BaRuN₃ (space group No. 12) was studied in TPSS (remark: doubtful: it includes the strain energy of another functional's geometry), where its ΔH_f equals -0.17 eV per atom. Within r2SCAN+U+rVV10, vanadium(III) chloride (space group No. 2) is found to have a ΔH_f of -1.50 eV per atom. In the lab, VCl3 (R-3) shows a formation enthalpy of -580.8 kJ/mol (298 K, standard value quoted from the CRC Handbook). YCoC (space group P42/mmc) was studied in r2SCAN, where its ΔH_f equals -0.37 eV per atom. La2MgN2 (space group I4/mmm) was studied in r2SCAN, where its ΔH_f equals -1.16 eV per atom. Within r2SCAN+rVV10, CuIn₄AlSe₈ (space group No. 111) is found to have a ΔH_f of -0.69 eV per atom. Within PBEsol, ordered Al₂Te₁.₅S₁.₅ (space group No. 8) is found to have a ΔH_f of -0.73 eV per atom. Within r2SCAN, Mg₄PdGa₃ (space group No. 25) is found to have a ΔH_f of -0.31 eV per atom. Within PET-OMat-S (machine-learned potential), Au₂HgSiSTe₃ (space group No. 8) is found to have a ΔH_f of -0.10 eV per atom. Pr₂Nb₂O₇Cl₂ (space group No. 12) was studied in r2SCAN, where its ΔH_f equals -3.16 eV per atom. Ga₃SiCN₃ (space group No. 6) was studied in AM05 (remark: doubtful: it includes the strain energy of another functional's geometry), where its ΔH_f equals -0.58 eV per atom. perrhenyl fluoride (space group No. 13) was studied in r2SCAN+rVV10, where its ΔH_f equals -1.86 eV per atom. Within PET-OMat-S (machine-learned potential), Mn₅CuGa₄ (space group No. 123) is found to have a ΔH_f of -0.04 eV per atom. K₂SnTaO₆ (space group No. 225) was studied in PBEsol, where its ΔH_f equals -2.08 eV per atom. Within r2SCAN, Pd₅InBi (space group No. 123) is found to have a ΔH_f of -0.39 eV per atom. Within r2SCAN, KAsP₂O₇ (space group No. 5) is found to have a ΔH_f of -2.10 eV per atom. Within r2SCAN, MnPd₂Zn₃ (space group No. 47) is found to have a ΔH_f of -0.41 eV per atom.